Simulation summary

- ZrTaGa (space group Ima2): r2SCAN states at Fermi level with spin-orbit coupling 0.41 per eV per atom
- Ag2HgSnSeS3 (space group Cm), electrons: r2SCAN + SOC (remark: The undoped crystal's own electrons and holes change the coefficient by 10 μV/K or more up to 10¹⁸ per cm³ at 600 K and up to 10¹⁹ at 900 K, and the second set's often at heavier doping and lower temperature too. Those values hang on the gap, and on giving electrons and holes the same relaxation time. r2SCAN usually makes a gap too narrow. HSE06 gives these bands a gap of 0.83 eV) Seebeck coefficient at 900 K (doping 1e+18 per cm³) -104 μV/K, Seebeck coefficient at 900 K (doping 1e+19 per cm³) -127 μV/K, Seebeck coefficient at 900 K (doping 1e+20 per cm³) -74 μV/K
- SrLaPd2 (space group P21/m): r2SCAN states at the Fermi level per eV per atom of its element (Sr 4d) 0.52, states at the Fermi level per eV per atom of its element (La 5d) 0.94, states at the Fermi level per eV per atom of its element (La 4f) 0.074, states at the Fermi level per eV per atom of its element (Pd 4d) 0.11
- Cu3GaAl2Se6 (space group C2): r2SCAN + SOC (remark: The undoped crystal's own electrons and holes change the coefficient by 10 μV/K or more up to 10¹⁸ per cm³ at 900 K, and the second set's often at heavier doping and lower temperature too. Those values hang on the gap, and on giving electrons and holes the same relaxation time. r2SCAN usually makes a gap too narrow. HSE06 gives these bands a gap of 1.87 eV) undoped conductivity over relaxation time (600 K) 9.2e-05 ×10¹⁸ per Ω m s, undoped conductivity over relaxation time (900 K) 0.0068 ×10¹⁸ per Ω m s
- La4SbTe3 (space group Cmmm): r2SCAN+rVV10 mean interband ε2 from 800 to 2500 nm 1.5
- Ga2B2P3Sb (space group R3m): PBEsol (remark: doubtful) mean electron effective mass 0.36 m_e
- Sc2S (space group P63mc): PBEsol formation energy -1.33 eV/atom
- MoIrCo2 (space group Ama2): r2SCAN net magnetic moment 0.48 μB/atom
- Sr2La2O5 (space group Cmce): PBEsol ΔSCF, scaled to measurement estimated energy of Ce³⁺'s lowest 4f-5d absorption 2.56 eV
- wurtzite GaP (space group P63mc): DD-r2SCANH with spin-orbit coupling calculated band gap 2.28 eV; vs experiment: GaP (P63mc): band gap = 2.19 eV (nanostructure, film, 10 K, photoluminescence excitation)
- Sb4Se3 (space group R-3m): LDA lowest optical phonon at the zone centre (negative if imaginary) 38.66 cm⁻¹
- Zr3NiPd3As4 (space group Pm): HSE06 calculated band gap 0.00 eV